{"compound": "Mg2Au5Ga", "space_group": "Pbam", "method": "DFT (r2SCAN)", "heat of formation [eV per atom]": -0.39}
{"compound": "orthorhombic Si2CGe", "space_group": "#26", "system": "(100) biaxial strain, ε = -0.5%", "method": "AM05", "volume [Å^3/atom]": 15.0}
{"compound": "hexagonal BaTaS3", "space_group": "#194", "method": "r²SCAN+SOC", "remark": "The undoped crystal's own electrons and holes change the coefficient by 10 μV/K or more up to 10²¹ per cm³ at 300 K, up to 10²¹ at 600 K and up to 10²¹ at 900 K, and the second set's often at heavier doping and lower temperature too. Those values, of which some even have their sign reversed, hang on the overlap, and on giving electrons and holes the same relaxation time. r2SCAN can close a real gap", "Seebeck coefficient S (undoped, DOS scattering, 300 K) [μV/K]": 27, "Seebeck coefficient S (undoped, DOS scattering, 600 K) [μV/K]": 57, "Seebeck coefficient S (undoped, DOS scattering, 900 K) [μV/K]": 75}
{"compound": "cubic LaNiO3", "experimental value": "LaNiO3 (rhombohedral perovskite, R-3c): Debye temperature = 465 K (single crystal, calorimetric, specific heat)", "method": "r²SCAN+U", "remark": "metallic, and in good metals electrons carry most of the heat", "B/G": 1.71, "P-wave velocity VP [km s⁻¹]": 6.86, "transverse sound velocity [km s⁻¹]": 3.93, "average sound speed v_avg [km s⁻¹]": 4.37, "ΘD [K]": 580, "glass limit of κ_lat [W/(m·K)]": 1.6}
{"compound": "Zn5HgS6", "space_group": "P1", "method": "PET-MAD-S 1.6+D3(BJ) (machine-learned potential)", "compression modulus [GPa]": 82}
{"compound": "ZrTi2VSi8", "space_group": "Amm2", "system": "neutral Si vacancy (next to 4 Si, 2 Ti and 2 V), 36-atom cell", "method": "hybrid DFT (HSE06)", "average DOS within approximately ±0.4 eV of the Fermi level [states/eV per atom]": 0.222}
{"compound": "monoclinic AgCdCl4", "space_group": "#14", "method": "hybrid DFT (HSE06)", "max. abs. magnetic moment per Ag atom (within atomic spheres) [Bohr magnetons]": 0.42, "max. abs. magnetic moment per Cl atom (within atomic spheres) [Bohr magnetons]": 0.13}
{"compound": "monoclinic pentamagnesium digallide", "space_group": "#15", "method": "DFT (r2SCAN)", "interband part of Im ε(ω) at a photon energy of 0.5 eV": 91, "interband part of Im ε(ω) at a photon energy of 0.75 eV": 73, "interband part of Im ε(ω) at a photon energy of 1 eV": 56, "interband part of Im ε(ω) at a photon energy of 1.25 eV": 50, "interband part of Im ε(ω) at a photon energy of 1.5 eV": 48, "interband part of Im ε(ω) at a photon energy of 2 eV": 36}
{"compound": "triclinic ZnCdMnNbO6", "space_group": "#1", "system": "magnetic moments reversed on every other (100) plane", "method": "hybrid DFT (HSE06)", "remark": "doubtful: it includes the strain energy of another functional's geometry", "energy referenced to the solution from a ferromagnetic initial guess [meV per Mn atom]": -0.24}
{"compound": "triclinic CuWO4", "space_group": "P-1", "experimental value": "volume = 11.10 Å³/atom (diffraction)", "method": "DFT (PBEsol)", "volume [Å^3/atom]": 11.1}
{"compound": "triclinic C14H11ClN2O", "space_group": "#2", "method": "r²SCAN+rVV10", "2p orbital population per C atom (occupied states)": 2.7, "centroid of the occupied C 2p PDOS (E_VBM = 0) [eV]": -5.02, "1s orbital population per H atom (occupied states)": 0.6, "centroid of the occupied H 1s PDOS (E_VBM = 0) [eV]": -6.41, "2p orbital population per O atom (occupied states)": 4.7, "centroid of the occupied O 2p PDOS (E_VBM = 0) [eV]": -4.30}
{"compound": "orthorhombic Au2CdGeS4", "space_group": "#31", "method": "DFT (PBEsol)", "volume [Å^3/atom]": 22.1}